Calculated properties

intermetallic PtCd in P4/mmm, no. 123
functional: SevenNet-l3i5 (machine-learned potential)
atomic volume: 17.6 Å³/atom

intermetallic HoNiGa$_4$ in Cmcm, no. 63
functional: DFT (r2SCAN)
atomic volume: 16.6 Å³/atom
experimental value: volume = 16.76 Å³/atom (diffraction)

TlGe$_3$SbTe$_5$ in R3m, no. 160
functional: HSEsol
atomic volume: 28.8 Å³/atom

silver copper gallium selenide AgCuGa$_2$Se$_4$ in I$\bar{4}$, no. 82
functional: hybrid DFT (HSE06)
atomic volume: 23.6 Å³/atom

iron cobalt silicide Fe$_3$Co$_5$Si$_6$ in P$\bar{1}$, no. 2
functional: DFT (r2SCAN)
atomic volume: 10.5 Å³/atom

ZnCo4O5 in I-4m2
functional: hybrid DFT (HSE06)
atomic volume: 11.9 Å³/atom

4H hexagonal Ag, ε$_{biax}$ = -1.5% in the (0001) plane
functional: SCC-DFTB (tight binding)
atomic volume: 19.0 Å³/atom
experimental value: unstrained Ag (P63/mmc): volume = 18.04 Å³/atom (diffraction)

CuBS$_2$ in I$\bar{4}$2d, no. 122
functional: DFT (r2SCAN)
atomic volume: 14.1 Å³/atom

CsCl-type PdCu
functional: SevenNet-0 (machine-learned potential)
atomic volume: 13.7 Å³/atom
experimental value: volume = 13.34 Å³/atom (diffraction)

Ca$_2$NiO$_2$(AsO$_4$) in Cmc2$_1$, no. 36
functional: r2SCAN+U
atomic volume: 12.6 Å³/atom

D022 TiAl$_3$ in I4/mmm, no. 139
functional: PET-OMat-S (machine-learned potential)
atomic volume: 15.8 Å³/atom

tantalum niobium silicide TaNbSi in P3m1, no. 156
functional: DFT (r2SCAN)
atomic volume: 17.6 Å³/atom